First-principles data

Q: What does DFT-HSE06 give for Ga_Zr in melt-quenched amorphous ZrO (atomic ratio Zr:O = 33.3:66.7) (site-averaged) (remark: this method failed its lab check; a learned potential made the glass)?
A: The effective correlation energy U (charge -2) is -1.02 eV.

Task: estimate the DFT-r2SCAN result for Cu2GaSe2S [Cc].
Answer: elastic constant (C46) -9.7 GPa

Task: estimate the DFT-r2SCAN result for PdCuAu2 [Fm-3m].
Answer: mean Bader charge (Pd) 0.05 e, mean Bader charge (Cu) 0.42 e and mean Bader charge (Au) -0.23 e

Q: What does r²SCAN+rVV10 give for C12H10CrO6 [P2_1]?
A: The volume is 10.2 Å³ per atom.

Task: estimate the DFT-r2SCAN result for LaHgO2Br [P2_1/m].
Answer: electron mass (along a) 0.29 m_e, electron mass (along b) 0.81 m_e and electron mass (normal to the ab plane) 1.1 m_e

Q: What does r²SCAN+rVV10 with HSE06 band edges give for Pm-3m NiAl(110) on Ia-3 In2O3(110) (remark: this method failed a lab check: a barrier's change between two metals on one substrate)?
A: The electron barrier is -0.468 eV and the hole barrier is 3.07 eV.

Q: What does r²SCAN+rVV10 give for NaHgSb [P6_3mc]?
A: The states at Fermi level with spin-orbit coupling is 0.04 per eV per atom.

Task: estimate the DFT-HSE06 result for v_Al–Si_Al in α-Al2O3 (remark: Si_Al–v_Al(-4) may not be converged; Si_Al–v_Al can rearrange into a lower defect; some electrons of Si_Al(-3) may be the host's own; v_Al can rearrange into a lower defect).
Answer: binding energy (positive if they attract) (Fermi level at the conduction band's bottom) -0.95 eV

Task: estimate the DFT-r2SCAN result for Nd3CuGeS7 [P6_3] (remark: 4f levels left out).
Answer: gap slope with pressure -13.8 meV/GPa, computed gap slope with log volume 0.95 eV, computed least direct gap slope with log volume 0.43 eV and hydrostatic bulk modulus 69.2 GPa

Task: estimate the DFT-r2SCAN result for the interchange of one B atom and one Sc atom in ScB12 [Fm-3m] (charge: 0) (remark: ends as another defect, in which an exchanged atom lies far from the site that it was given).
Answer: energy to exchange two nearby atoms 6.45 eV

Q: What does DFT-HSE06 give for MgGeF6 [P-31c]?
A: The computed smallest direct gap is 8.525 eV and the median energy of the optical transitions is 17.94 eV.

Task: estimate the DFT-HSE06 result for Sm2Ga2Te [R-3m].
Answer: formation energy -1.21 eV per atom

Q: What does DFT-r2SCAN give for WFe4Rh [F-43m]?
A: The states at the Fermi level is 0.61 per eV per atom.

Q: What does r²SCAN shifted to the HSE06 gap + SOC give for BiCu2AlSe4 [I-42m]?
A: The computed onset above band gap is 0.77 eV, the onset of direct absorption at 10 per μm is 1.60 eV, the direct absorption at 589 nm is 19 per μm and the efficiency of an ideal solar cell 0.5 μm thick by direct absorption is 7.9 %.

Q: What does r²SCAN+U+rVV10 give for C7H9CoNO7 [P-1]?
A: The elastic constant (C24) is 0.2 GPa, the elastic constant (C25) is -2.9 GPa, the elastic constant (C26) is -23.4 GPa, the elastic constant (C34) is -5.0 GPa, the elastic constant (C35) is 2.1 GPa and the elastic constant (C36) is 0.2 GPa.

Q: What does r²SCAN+U give for Ba3Nb2MoO9 [P-3m1]?
A: The nearest neighbours (Nb–O) is 1.98 Å, the nearest neighbours (Mo–O) is 2.12 Å and the nearest neighbours (Ba–O) is 2.89 Å.

Q: What does r²SCAN+rVV10 give for mackinawite (FeS) (evaluated at temperature T = 300 K)?
A: The frequency below which heat is carried in 100 nm grains (50%) is 68 cm-1 and the frequency below which heat is carried in 100 nm grains (90%) is 151 cm-1.

Q: What does r²SCAN shifted to the HSE06 gap give for Ag2BeGeS4 [I-4]?
A: The refractive index at long wavelengths is 2.48, the electronic permittivity is 6.15, the refractive index at 589 nm is 2.64, the birefringence at long wavelengths is 0.062, the birefringence at 589 nm is 0.059 and the onset of direct absorption at 1 per μm is 2.80 eV.

Task: estimate the DFT-r2SCAN result for Ca4Ga3Ge [Pmm2].
Answer: volume 25.9 Å³ per atom

Q: What does DFT-r2SCAN give for Cs2LiVO4 [Cmc2_1] (evaluated at temperature T = 300 K)?
A: The frequency below which heat is carried (50%) is 33 cm-1 and the frequency below which heat is carried (90%) is 142 cm-1.

Q: What does r²SCAN+rVV10 give for CuMoTe2S6 [P1]?
A: The magnetic moment is 0.00 μB per atom.

Task: estimate the r²SCAN+U result for Rb3Mn2PaO8 [C2].
Answer: magnetisation 0.28 T

Task: estimate the DFT-r2SCAN result for Sc3AlSi2 [Immm].
Answer: formation energy -0.72 eV per atom

Task: estimate the r²SCAN+rVV10 result for Y5Bi2 [C2/c].
Answer: magnetisation 0.15 T and spin polarisation at Fermi level 33 %

Task: estimate the DFT-r2SCAN result for LiAuGe2 [P-6m2].
Answer: formation energy 0.45 eV per atom

Task: estimate the DFT-r2SCAN result for YVGe3 [P6_3/mmc].
Answer: shear modulus 56.2 GPa, Young's modulus 141 GPa, Poisson ratio 0.26, density 6.42 g/cm³, hydrostatic bulk modulus 96.1 GPa and universal anisotropy index 0.16

Q: What does r²SCAN with HSE06 band edges give for H_N in β-Si3N4 (2c site (1/3, 2/3, 0.25))?
A: The zero phonon line (electron capture at charge +2) is 3.52 eV, the relaxation energy (electron capture at charge +2) is 1.15 eV, the mean phonon energy (electron capture at charge +2) is 72 meV, the lower bound on the Huang Rhys factor (electron capture at charge +2) is 16.0, the classical barrier to nonradiative capture (electron capture at charge +2) is 1.22 eV and the emission peak if radiative (electron capture at charge +2) is 2.37 eV.

Q: What does optB86b-vdW give for RbKPtTe2 [Imm2]?
A: The computed smallest direct gap is 1.308 eV.

Q: What does r²SCAN+rVV10 with HSE06 band edges give for Pb_Bi in Bi2O2(TeO3) [Aem2] (4c site (0.38, 0.25, 0.48), most favorable growth conditions for this defect) (remark: further charges may be stable)?
A: The formation energy with Fermi level at valence band top (charge -1) is 2.20 eV.

Task: estimate the SevenNet-0 (machine-learned potential) result for neutral v_Ta in Ti3TaC [C2/m] (30-atom supercell, elemental reference states).
Answer: formation energy 2.02 eV

Task: estimate the r²SCANh result for fluorite-type TbO2 (4f in valence).
Answer: computed band gap 2.14 eV
Experimentally, TbO2 (Fm-3m) has an optical gap of 2.0 eV (for charge transfer from O 2p to Tb 4f, at an unstated temperature, by diffuse reflectance).

Q: What does DFT-PBEsol give for HfTiCu [Cmmm]?
A: The lattice constant a is 4.281 Å, the lattice constant b is 10.87 Å, the lattice constant c is 4.260 Å, the density is 9.711 g/cm³ and the mean distance to the nearest neighbour is 2.736 Å.